First-principles data

CaH2 in Fm-3m; LDA; lowest optical-branch frequency at the BZ center (negative for an imaginary mode) 729.8 cm^-1; mean linear expansion coefficient α at 300 K 10.98 ppm/K; thermodynamic Grüneisen parameter γth at 300 K 0.991; heat capacity at 300 K under constant pressure 38.10 J/(mol K); standard entropy at 298.15 K 35.04 J/(mol K); vs lab value: CaH2 (Pnma): heat capacity = 41 J/(mol K) (298.15 K), standard entropy = 41.4 J/(mol K) (single crystal, 298 K)
Co₂BeSi in Fm3̄m; PBEsol, quasi-harmonic to first order, at constant pressure; Cp at 300 K (PBEsol) 83.6 J/(mol K)
WNiP₂ in P6₃/mmc, element: Ni; r2SCAN, harmonic, at constant volume; isochoric heat capacity at 298 K from r2SCAN harmonic lattice dynamics 86.4 J/(mol K)
cubic gallium monophosphide (GaP); PBEsol; mean linear expansion coefficient α at 300 K 4.881 ppm/K; thermodynamic Grüneisen parameter γth at 300 K 0.702; heat capacity at 300 K under constant pressure 43.76 J/(mol K); standard entropy at 298.15 K 52.40 J/(mol K); vs lab value: linear thermal expansion coefficient = 4.89 10⁻⁶/K (300 K, handbook value), Grüneisen parameter = 0.76 (high-temperature value, thermal expansion), heat capacity = 43.87 J/(mol K) (298 K), standard entropy = 52.3 J/(mol K) (cubic, 298 K)
SrRhO3 in Pm-3m, double counting: following, kelvin: 600; PBEsol+DMFT at 600 K; relative DMFT spectral weight of the magnetic ions at the poorer gap edge (taken as 0 for no gap or a gap set by a wide band) 0.0 %; electronic heat capacity coefficient by DMFT 18.5 mJ/(mol K²)
Sm3SbO7 in Amm2; r2SCAN, harmonic, at constant volume; isochoric heat capacity at 298 K from r2SCAN harmonic lattice dynamics 218 J/(mol K)
La₃Si₂As₂ in R3̄m; PBEsol, quasi-harmonic to first order, at constant pressure, with the electrons' part, if any; Cp at 300 K (PBEsol) 169.4 J/(mol K)
TiCoH in Pmma, double counting: fixed, kelvin: 600; PBEsol+DMFT at 600 K with a fixed double counting; relative DMFT spectral weight of the magnetic ions at the poorer gap edge (taken as 0 for no gap or a gap set by a wide band) 0.0 %; electronic heat capacity coefficient by DMFT 10.8 mJ/(mol K²)
Li₈Se₃S in Pm3̄m; PBEsol; direction-averaged optical dielectric constant 4.319; mean linear expansion coefficient α at 300 K 23.12 ppm/K; thermodynamic Grüneisen parameter γth at 300 K 1.214; heat capacity at 300 K under constant pressure 264.5 J/(mol K); standard entropy at 298.15 K 284.4 J/(mol K); n∞ (orientational average) 2.078
Li₄Hf₁₆Pd₁₇Sn₁₇ in I4̄, element: Sn; PBEsol, harmonic; ω_upper/ω_lower for the first phonon band gap (PBEsol, 1 if none) 1.34; harmonic ZPVE at the GGA-PBEsol level 28.9 meV/atom; vibrational entropy at 298 K (PBEsol) 1912 J/(mol K); Sn-projected mean phonon frequency from PBEsol 143 cm^-1; PBEsol average force constant of tin 157 N/m; one-dimensional root mean square displacement of tin atoms at 0 K (PBEsol) 0.0337 Å
pyrite-type nickel disulphide (NiS2), double counting: fixed, kelvin: 600; PBEsol+DMFT at 600 K with a fixed double counting; relative DMFT spectral weight of the magnetic ions at the poorer gap edge (taken as 0 for no gap or a gap set by a wide band) 0.0 %; electronic heat capacity coefficient by DMFT 8.7 mJ/(mol K²)
Ba₂CdWO₆ in I4/m; PBEsol, harmonic, at constant volume; constant-volume heat capacity at 298 K (PBEsol, harmonic approximation) 207 J/(mol K)
alpha-Ta2C in P-3m1, at 6 GPa; PBEsol; lowest optical-branch frequency at the BZ center (negative for an imaginary mode) 134.3 cm^-1; mean linear expansion coefficient α at 300 K 3.738 ppm/K; basal-plane linear expansion coefficient α⊥ at 300 K 3.895 ppm/K; linear expansion coefficient α∥c at 300 K 3.423 ppm/K; thermodynamic Grüneisen parameter γth at 300 K 1.366; heat capacity at 300 K under constant pressure 59.28 J/(mol K); vs lab value: Ta2C (P-3m1) at ambient pressure: linear thermal expansion coefficient = 7.8 10⁻⁶/K, heat capacity = 60.95 J/(mol K) (298.15 K)
HfNbC2 in P4/mmm; PBEsol; lowest optical-branch frequency at the BZ center (negative for an imaginary mode) 192.6 cm^-1; mean linear expansion coefficient α at 300 K 5.598 ppm/K; basal-plane linear expansion coefficient α⊥ at 300 K 5.717 ppm/K; linear expansion coefficient α∥c at 300 K 5.360 ppm/K; thermodynamic Grüneisen parameter γth at 300 K 1.801; heat capacity at 300 K under constant pressure 75.44 J/(mol K)
Ti₄C₃N in Pm3̄m; PBEsol; mean linear expansion coefficient α at 300 K 5.980 ppm/K; thermodynamic Grüneisen parameter γth at 300 K 1.688; heat capacity at 300 K under constant pressure 139.92 J/(mol K); standard entropy at 298.15 K 100.96 J/(mol K)
CsCu₃Se₂ in P3̄m1, element: Cu; PET-OMAD, harmonic (on a structure that the potential relaxed and DFT didn't); first phononic band gap edge ratio from a machine-learned interatomic potential (upper/lower, 1 when there is no gap) 1.2; zero-point energy from a machine-learned potential 23.2 meV/atom; vibrational entropy at 298 K from a machine-learning potential 267.0 J/(mol K); harmonic heat capacity at 298 K by a learned potential 143.4 J/(mol K); average vibrational frequency of Cu from a machine-learning potential 133 cm^-1; rms displacement of Cu along one axis at 298 K from a machine-learned potential 0.163 Å
BaLaBiSeS₃ in Pnma; a learned potential, harmonic, on a structure that the potential relaxed and DFT didn't; first phononic band gap edge ratio from a machine-learned interatomic potential (upper/lower, 1 when there is no gap) 1.13; zero-point energy from a machine-learned potential 27.6 meV/atom; vibrational entropy at 298 K from a machine-learning potential 263.2 J/(mol K)
TlGaPAs in R3m; PBEsol; lowest optical-branch frequency at the BZ center (negative for an imaginary mode) 43.52 cm^-1; mean linear expansion coefficient α at 300 K 6.461 ppm/K; basal-plane linear expansion coefficient α⊥ at 300 K 6.326 ppm/K; linear expansion coefficient α∥c at 300 K 6.731 ppm/K; thermodynamic Grüneisen parameter γth at 300 K 0.761; heat capacity at 300 K under constant pressure 93.00 J/(mol K)
rock-salt silver monobromide (AgBr) in Fm3̄m; PBEsol; mean linear expansion coefficient α at 300 K 28.16 ppm/K; thermodynamic Grüneisen parameter γth at 300 K 2.488; heat capacity at 300 K under constant pressure 52.30 J/(mol K); standard entropy at 298.15 K 103.54 J/(mol K); vs lab value: linear thermal expansion coefficient = 35 10⁻⁶/K (cubic, 350 K), Grüneisen parameter = 2.28 (expansion), heat capacity = 52.4 J/(mol K) (298 K), standard entropy = 107.1 J/(mol K) (298.15 K)
BeHgS₂ in P4̄m2; PET-OMAD-S (machine-learned potential); lowest optical-branch frequency at the BZ center (negative for an imaginary mode) 65.57 cm^-1; mean linear expansion coefficient α at 300 K 6.984 ppm/K; thermodynamic Grüneisen parameter γth at 300 K 0.832; heat capacity at 300 K under constant pressure 85.60 J/(mol K); standard entropy at 298.15 K 116.44 J/(mol K)
AgV₂S₄ in I4₁/amd, double counting: fixed, kelvin: 600; PBEsol+DMFT at 600 K with a fixed double counting; relative DMFT spectral weight of the magnetic ions at the poorer gap edge (taken as 0 for no gap or a gap set by a wide band) 0.0 %; electronic heat capacity coefficient by DMFT 63.0 mJ/(mol K²)
sodium bismuth disulfide (NaBiS2) in R3̄m; PET-OMAD-S (machine-learned potential); standard entropy at 298.15 K 148.24 J/(mol K)
rock-salt HfN in Fm-3m; PET-OMAD-S (machine-learned potential); mean linear expansion coefficient α at 300 K 5.451 ppm/K; thermodynamic Grüneisen parameter γth at 300 K 1.510; heat capacity at 300 K under constant pressure 39.40 J/(mol K); standard entropy at 298.15 K 44.50 J/(mol K); vs lab value: linear thermal expansion coefficient = 6.6 10⁻⁶/K (NaCl type), heat capacity = 40.4 J/(mol K), standard entropy = 45 J/(mol K) (298 K)
KAcPo₂ in P3̄m1, element: K; r2SCAN+rVV10, harmonic; edge wavenumber ratio ν_high/ν_low for the first gap in the r2SCAN lattice vibration spectrum (1 in the absence of a gap) 1; zero-point vibrational energy (ZPVE) from the r2SCAN meta-GGA 13.9 meV/atom; r²SCAN-calculated S_vib at 298 K 210.4 J/(mol K); isochoric heat capacity at 298 K from r2SCAN harmonic lattice dynamics 98.4 J/(mol K); mean vibration frequency of potassium atoms with the r²SCAN meta-GGA 97 cm^-1; r2SCAN+vdW rms vibrational amplitude of K per Cartesian direction at 298 K 0.164 Å
RuSiO₄ in I4₁md; PET-OMAD-S (machine-learned potential); mean linear expansion coefficient α at 300 K 4.240 ppm/K; thermodynamic Grüneisen parameter γth at 300 K 1.159; heat capacity at 300 K under constant pressure 98.82 J/(mol K); standard entropy at 298.15 K 71.04 J/(mol K)
ZnCdTe₂ in P4̄m2; PET-OMAD-S (machine-learned potential); mean linear expansion coefficient α at 300 K 7.711 ppm/K; thermodynamic Grüneisen parameter γth at 300 K 0.770; heat capacity at 300 K under constant pressure 97.32 J/(mol K); standard entropy at 298.15 K 175.48 J/(mol K)
ScZr₂NbC₄ in I4/mmm; r2SCAN, harmonic; edge wavenumber ratio ν_high/ν_low for the first gap in the r2SCAN lattice vibration spectrum (1 in the absence of a gap) 1.02; zero-point vibrational energy (ZPVE) from the r2SCAN meta-GGA 71.0 meV/atom; r²SCAN-calculated S_vib at 298 K 132.8 J/(mol K)
MgZnO₂ in P4/mmm; PET-OMAD-S (machine-learned potential); mean linear expansion coefficient α at 300 K 14.10 ppm/K; thermodynamic Grüneisen parameter γth at 300 K 2.089; heat capacity at 300 K under constant pressure 82.92 J/(mol K); standard entropy at 298.15 K 74.92 J/(mol K)
Hf₄Zr₄N in P3̄m1; PBEsol, quasi-harmonic to first order, at constant pressure; Cp at 300 K (PBEsol) 216.9 J/(mol K)
zinc-blende boron monophosphide (BP) in F4̄3m, under an applied pressure of 20 GPa; PBEsol; mean linear expansion coefficient α at 300 K 1.537 ppm/K; thermodynamic Grüneisen parameter γth at 300 K 0.519; heat capacity at 300 K under constant pressure 26.94 J/(mol K); standard entropy at 298.15 K 18.304 J/(mol K); vs lab value: BP (F-43m) at ambient pressure: heat capacity = 29.6 J/(mol K) (300 K); BP (cubic, F-43m) at ambient pressure: standard entropy = 6.4 cal/(mol K) (298 K); BP (zincblende, F-43m) at ambient pressure: linear thermal expansion coefficient = 3.65 10⁻⁶/K
A-site-ordered perovskite NaCu₃V₄O₁₂, double counting: following, kelvin: 600; PBEsol+DMFT at 600 K; relative DMFT spectral weight of the magnetic ions at the poorer gap edge (taken as 0 for no gap or a gap set by a wide band) 0.0 %; electronic heat capacity coefficient by DMFT 90 mJ/(mol K²)
zirconium monosilicide (ZrSi) in Fm3̄m; PBEsol, quasi-harmonic to first order, at constant pressure, with the electrons' part, if any; Cp at 300 K (PBEsol) 44.6 J/(mol K)